When Li4PdPt (space group P6/mmm) is calculated with GGA-PBE, the magnetic moment per atom is 0.00 μB per atom.
When trigonal VTaN (space group P3m1) (same cell size and shape as TaNbN) is calculated with GGA-PBEsol, the ⟨d$_{NN}$⟩ is 2.107 Å and the average of the 3 shortest interatomic distances from the V site is 2.066 Å.
We ran PET-OMat-S+D3(BJ) (machine-learned potential) on monoclinic B$_{2}$NP (space group Cm) (ε_[010] = -0.75%, uniaxial) and found that its atomic volume is 9.5 Å³ per atom.
When tetragonal ordered Ta$_{0.75}$Nb$_{0.25}$C (space group I4/mmm) is calculated with rev-vdW-DF2, the DOS near E$_{F}$ (about ±0.2 eV) is 0.336 states/eV per atom.
When monoclinic Ru$_{3}$Mn$_{2}$Bi$_{2}$O$_{13}$ (space group Cm) is calculated with r²SCAN, the atomic volume is 12.8 Å³ per atom.
We ran GW (G0W0 from LDA) on rock-salt RbI and found that its calculated band gap is 5.87 eV. As measured, it has a band gap of 6.37 eV.
We ran GGA-PBE on tetragonal Ag$_{2}$NiCs$_{4}$O$_{2}$ (space group I4/mmm) and found that its volumetric mass density is 3.97 g/cm3, its signed distance to the hull of all other phases (positive above) is 86 meV atom⁻¹ and its atomization energy per atom is 2.68 eV/atom.
When Li2O (space group Fm-3m) (-1.2% biaxial strain in the (111) plane) is calculated with GGA-PBEsol, the atomic volume is 7.9 Å³ per atom. In the lab, unstrained Li2O (Fm-3m) shows a volume of 8.19 Å³/atom (diffraction).